Simulation summary

When Li$_{3}$AgH$_{4}$ [Pmn2$_{1}$, orthorhombic] is calculated with DFT-r2SCAN, the electron DOS mass m$_{de}$ is 0.77 m0, the electron effective density of states (Nc) at 300 K is 1.7e+19 cm^-3, the energy separation to the next conduction band is 0.23 eV, the hole effective mass is 0.93 m0, the hole density-of-states effective mass is 1.3 m0 and the effective density of states in the valence band at 300 K is 3.6e+19 cm^-3.
When CBi [P-3, trigonal] is calculated with r2SCAN+rVV10, the mass per unit volume is 8.28 g/cm^3, the E$_{hull}$ (compound itself excluded from the hull) is 26 meV atom⁻¹, the E$_{coh}$ is 5.10 eV/atom and the DOS at E$_{F}$ is 0.12 per eV per atom.
When a random substitutional alloy of (Y$_{x}$Lu$_{1-x}$)$_{2}$O$_{3}$ (x = 0.25) [Ia-3, cubic] is calculated with DFT-r2SCAN, the ΔH$_{mix}$ is 2.3 meV atom⁻¹, the regular-solution interaction parameter is 0.030 eV per shared site, the mass per unit volume is 8.33 g/cm^3 and the volume expansion relative to Vegard's rule is 0.0 %.
We ran DFT-r2SCAN on Ir$_{2}$Zn$_{3}$Sn$_{2}$ [P6$_{3}$/mmc, hexagonal] and found that its Bader partial charge averaged over Ir sites is -1.31 e, its Bader partial charge averaged over Zn sites is 0.41 e and its Bader partial charge averaged over Sn sites is 0.69 e.
When La$_{8}$CoNi$_{2}$ [C2/m, monoclinic] is calculated with DFT-r2SCAN, the elastic modulus c$_{11}$ is 37.5 GPa, the elastic modulus c$_{12}$ is 15.3 GPa, the elastic modulus c$_{13}$ is 18.5 GPa, the elastic modulus c$_{22}$ is 67.1 GPa, the elastic modulus c$_{23}$ is 18.5 GPa and the elastic modulus c$_{33}$ is 32.5 GPa.
When RbFeNbS3 [P21/m] is calculated with DFT-HSE06, the calculated minimum direct energy gap is 0.77 eV.
When Zr2Pt9Zn [P4/mmm] is calculated with DFT-r2SCAN, the elastic modulus c$_{11}$ is 334 GPa, the elastic modulus c$_{12}$ is 186 GPa, the elastic modulus c$_{13}$ is 191 GPa, the elastic modulus c$_{33}$ is 331 GPa, the elastic modulus c$_{44}$ is 117 GPa and the elastic modulus c$_{66}$ is 112 GPa.
When YPd5Ga [P4/mmm] is calculated with DFT-r2SCAN, the ε$_{2}$ at 3 eV excluding the intraband (Drude) term is 14 and the ε$_{2}$ at 5 eV excluding the intraband (Drude) term is 7.0.
When In$_{2}$HfI$_{6}$ [R-3, rhombohedral] is calculated with r2SCAN+rVV10, the main component V$_{zz}$ of the EFG tensor at In is 0.70 ×10²¹ V/m², the electric field gradient asymmetry η at the indium nucleus is 0.00, the abs(C$_{Q}$) for In is 13.1 MHz, the frequency of the uppermost In NQR line is 2.19 MHz, the main component V$_{zz}$ of the EFG tensor at Hf is 1.44 ×10²¹ V/m² and the electric field gradient asymmetry η at the hafnium nucleus is 0.00.
We ran r2SCAN+U on MnIn$_{2}$F$_{8}$ [C2/m, monoclinic] and found that its Bader partial charge averaged over Mn sites is 1.69 e, its Bader partial charge averaged over In sites is 2.23 e and its Bader partial charge averaged over F sites is -0.77 e.
When ordered Ba$_{0.75}$Ca$_{0.25}$Mg [P4/mmm, tetragonal] is calculated with DFT-r2SCAN, the (ρλ)_max (worst transport axis) is 27.5 ×10⁻¹⁶ Ω m².
When the tetragonal TaMoN (001)/hexagonal AlN (10-10) contact is calculated with r2SCAN+rVV10 with HSE06 band edges (remark: this method failed a lab check: a barrier's change between two metals on one substrate), the n-type SBH is 2.61 eV and the p-type SBH is 3.04 eV.
When GdRu$_{3}$B$_{2}$ [P6/mmm, hexagonal] is calculated with DFT-r2SCAN, the ε$_{2}$ at 0.5 eV excluding the intraband (Drude) term is 54, the ε$_{2}$ at 0.75 eV excluding the intraband (Drude) term is 47, the ε$_{2}$ at 1 eV excluding the intraband (Drude) term is 50, the ε$_{2}$ at 1.25 eV excluding the intraband (Drude) term is 39, the ε$_{2}$ at 1.5 eV excluding the intraband (Drude) term is 23 and the ε$_{2}$ at 2 eV excluding the intraband (Drude) term is 14.
We ran DFT-r2SCAN on Mn$_{7}$Ni$_{4}$Al$_{5}$ [P4mm, tetragonal] and found that its maximum local moment m$_{max}$ is 3.60 μ_B, its μ_0M_s is 0.06 T and its magnitude of the spin polarisation of the Fermi-level density of states is 25 %.
When Sr3Cd2SnGe [C2/c] is calculated with DFT-PBEsol (remark: doubtful: it relaxed to a cell whose proportions differ from the given one's by over 8%), the N(E) within ~0.4 eV of E$_{F}$ is 0.565 states/eV per atom and the energy relative to the Imm2 ordering is -2.247 meV atom⁻¹.
We ran DFT-r2SCAN on YHfZr$_{2}$P$_{4}$ [P2/m, monoclinic] and found that its bulk modulus K is 129 GPa.
We ran PET-OMAD-S (machine-learned potential) on RbSrCO$_{3}$F [P-6m2, hexagonal] (+2% biaxial strain in the (10-10) plane) and found that its E$_{strain}$ is 3.523 meV atom⁻¹ and its half-trace of the in-plane stress tensor (compression negative) is 1.644 GPa.
When free carriers (electrons) in arsenopyrite-type RhP$_{2}$ is calculated with r2SCAN with spin–orbit coupling (remark: The undoped crystal's own electrons and holes change the coefficient by 10 μV/K or more up to 10¹⁹ per cm³ at 600 K and up to 10²⁰ at 900 K, and the second set's often at heavier doping and lower temperature too. Those values, of which some even have their sign reversed, hang on the gap, and on giving electrons and holes the same relaxation time. r2SCAN usually makes a gap too narrow. HSE06 gives these bands a gap of 0.81 eV), the max. power factor/τ (Seebeck magnitude ≥ 100 μV/K, T = 300 K) is 8.0 ×10¹⁰ W/(m K² s).
We ran DFT-HSE06 on a (0 0 1) slab of YSc$_{2}$In$_{3}$Se$_{6}$ [C2/m, monoclinic] (terminated by half a plane of In, with 3 Se beneath, from the bulk band edges) and found that its valence band maximum below the vacuum level is 3.7 eV.
When a (1 0 3) slab of Magnéli phase V$_{6}$O$_{11}$ (terminated by 2 O, with 2 O and 2 O beneath) is calculated with DFT-r2SCAN, the surface energy is 1.0 J/m².
We ran r2SCAN+rVV10 on C$_{16}$H$_{20}$Cu$_{2}$MgN$_{2}$O$_{22}$ [P-1, triclinic] and found that its main component V$_{zz}$ of the EFG tensor at N is -2.28 ×10²¹ V/m², its electric field gradient asymmetry η at the nitrogen nucleus is 0.23, its abs(C$_{Q}$) for N is 1.13 MHz, its frequency of the uppermost N NQR line is 0.911 MHz, its main component V$_{zz}$ of the EFG tensor at Cu is -11.4 ×10²¹ V/m² and its electric field gradient asymmetry η at the copper nucleus is 0.35.
We ran DFT-r2SCAN on tetragonal TaNi$_{3}$ and found that its energy liberated on incorporation of N$_{2}$ is 2.70 eV per molecule and its N$_{2}$ uptake by weight in the first reaction step is 3.9 %.
When Rh$_{5}$AgIn$_{4}$ [P4/mmm, tetragonal] is calculated with DFT-r2SCAN, the Bader partial charge averaged over Rh sites is -0.57 e, the Bader partial charge averaged over Ag sites is 0.02 e and the Bader partial charge averaged over In sites is 0.71 e.
We ran DFT-r2SCAN on Ca$_{2}$PdP$_{3}$ [Fmmm, orthorhombic] and found that its plasma energy ħω_p is 3.39 eV, its r.m.s. Fermi speed is 4.97 ×10⁵ m/s, its ρ$_{0}$ × λ is 24.6 ×10⁻¹⁶ Ω m², its minimum unscreened plasma frequency is 1.70 eV, its largest intraband plasma frequency is 5.31 eV and its electrical resistivity times electron mean free path (ρ·λ) for transport along the best axis is 10.9 ×10⁻¹⁶ Ω m².
When Mg$_{8}$Ni$_{4}$B [Fd-3m, cubic] is calculated with DFT-r2SCAN, the bulk modulus K is 74 GPa.
When WOsSi$_{3}$ [I4mm, tetragonal] is calculated with DFT-r2SCAN, the formation enthalpy is -0.2 eV/atom.
When RuAg [Pm-3m, cubic] is calculated with DFT-HSE06, the N(E) within ~0.2 eV of E$_{F}$ is 1.251 states/eV per atom and the mean Fermi velocity ⟨v$_{F}$⟩ is 4.334 10⁵ m/s.
When Ga$_{4}$As$_{3}$Bi [P-43m, cubic] is calculated with DFT-r2SCAN, the Hill-averaged shear modulus G$_{H}$ is 36.76 GPa, the polycrystalline Young's modulus (Hill) is 91.67 GPa, the elastic constant C$_{11}$ is 94.87 GPa, the elastic constant C$_{12}$ is 43.10 GPa, the elastic constant C$_{44}$ is 46.50 GPa and the ν (Hill average) is 0.247.
We ran r2SCAN+SOC on a (1 0 0) slab of Ti$_{2}$Ga$_{5}$ [P4/mbm, tetragonal] (18.1 Å film) and found that its electron work function is 3.9 eV.
We ran DFT-PBEsol on Ta$_{4}$Pt$_{4}$SiGe$_{3}$ [Cm, monoclinic] and found that its mean atomic volume is 16 A^3/atom.
When BiMg$_{2}$O$_{2}$(PO$_{4}$) [Pnma, orthorhombic] is calculated with DFT-r2SCAN, the mean atomic volume is 12 A^3/atom. In experiments on it, the volume is 12.25 Å³/atom (diffraction).
We ran DFT-r2SCAN on coesite (SiO$_{2}$) and found that its lattice parameter a is 7.148 Å, its cell length b is 12.40 Å, its lattice parameter c is 7.134 Å, its mass per unit volume is 2.903 g/cm^3, its mean distance to the closest neighbouring atom is 1.611 Å and its angle β between the conventional lattice vectors a and c is 119.6 degrees. Experiment gives SiO2 (C2/c) a = 7.143, c = 12.36 Å (coesite, 296 K, monoclinic setting with gamma = 120 deg, X-ray diffraction, on the paper's own axes) and a density of 2.62 g/cm³ (low moganite, 298 K, crystallographic).